First-principles data

[r2SCAN+rVV10] RbNpS2 in P63/mmc: magnetisation μ0M = 0.41 T
[r²SCAN] La2Cu3Ga4Ge in P-4m2, neutral copper vacancy defect (4-fold site), 40-atom cell, from the pure elements: defect formation energy = 0.53 eV
[r2SCAN+SOC] Sc3GaO6 in R-3, holes: maximum S²σ/τ at 300 K = 16 ×10¹⁰ W/(m K² s), maximum S²σ/τ at 600 K = 25 ×10¹⁰ W/(m K² s), maximum S²σ/τ at 900 K = 28 ×10¹⁰ W/(m K² s)
[r2SCAN with HSE06 band edges] Sr2VN3 in C2/c, C on N's site, site 4e at 0 0.55 0.25 (remark: further charges may be stable): (0/-1) charge transition level above the VBM = 0.83 eV, (0/-1) charge transition level below the CBM = 1.71 eV
[r²SCAN] YMg3Au4 in P4/mmm: electric field gradient (EFG) Vzz at yttrium nuclei = -1.56 ×10²¹ V/m², quadrupole asymmetry parameter for yttrium = 0.00
[r²SCAN] WFePt2 in P4/mmm: atomic volume = 14.6 Å³/atom
[r²SCAN] LaScN2 in R-3m: atomic volume = 14.8 Å³/atom
[GGA-PBEsol] AgLu2AsSe2 in I-4m2: K0 = 52 GPa
[PET-OMAD-S+D3(BJ) (machine-learned potential)] YScInN3 in P4/nmm: K0 = 186 GPa
[DFT-LDA] NaGeO6I in P312, -3% biaxial strain in the (0001) plane: theoretical band gap = 1.99 eV
[r2SCAN shifted to the HSE06 gap] Na3CrPu2Se6 in C2/m: theoretical blueshift of the absorption onset from the bandgap = 0.35 eV, direct absorption edge (α = 10 μm⁻¹) = 1.72 eV, α_direct at λ = 589 nm = 17 per μm, ideal solar cell efficiency for a 0.5 μm thick absorber with direct absorption only = 22.8 %
[HSE] Zr2Ti4MoN7 in C2/m, (001) surface, 13.5 Å film (remark: doubtful: it includes the strain energy of another functional's geometry): surface energy σ = 1.86 J/m²
[r²SCAN] MgPo in F-43m: atomic volume = 36.9 Å³/atom
[r²SCAN] MgCdZnSe3 in Imm2: harmonic mean of the directional hole effective masses = 0.394 m_0
[r2SCAN+rVV10] lambda-LaBO3: atomic volume = 12.2 Å³/atom; vs measured: volume 12.39 Å³/atom (296 K, diffraction)
[r2SCAN+rVV10] MgSiF6·6H2O in P21/c: enthalpy of formation = -1.87 eV atom⁻¹; vs measured: formation enthalpy -4579 kJ/mol for MgSiF6(H2O)6 (monoclinic)
[r²SCAN] CuWO4 in P-1: B/G ratio = 2.10, longitudinal wave velocity = 4.40 km/s, shear sound velocity = 2.38 km/s, average sound velocity = 2.65 km/s, θ_Debye = 343 K, amorphous limit of the lattice thermal conductivity = 0.96 W/mK
[HSE] ScTa2Ga4 in I4/mmm, +1.5% biaxial strain in the (001) plane: atomic volume = 17.6 Å³/atom
[GW (G0W0@r2SCAN)] La(CN2)F in Cmcm: quasiparticle residue at the top of the valence band = 0.79, spectral weight of the quasiparticle peak at the CBM = 0.81
[r2SCAN+D3(BJ)] ScSbSe3 in P21/m, +2% uniaxial strain along [100] (remark: without LO-TO splitting): highest optical phonon frequency at Γ = 269 cm^-1
[r²SCAN] Ca3SiO in Imma (remark: has imaginary modes): maximum imaginary frequency in the phonon spectrum (given as negative) = -15 cm^-1, highest phonon frequency ω_max = 434 cm^-1, highest LO phonon frequency at Γ = 396 cm^-1
[HSE] chalcopyrite CuBSe2, -0.5% biaxial strain in the (100) plane: c-axis length = 9.530 Å, mass density = 5.719 g/cm^3, mean nearest-neighbour distance = 2.156 Å, shortest center-to-vertex distance in the B coordination polyhedron = 2.073 Å, maximum first-shell bond length around boron = 2.076 Å, strain along the (100) plane normal = 0.463 %
[MACE-MPA-0 (machine-learned potential)] SrPbO3 in Pm-3m: atomic volume = 15.8 Å³/atom; vs measured: SrPbO3 (Pnma): volume 14.54 Å³/atom (diffraction)
[GGA-PBEsol] FrNa2P in Pmmn, (100) surface, 5.0 Å film: conduction band minimum below the vacuum level = 2.13 eV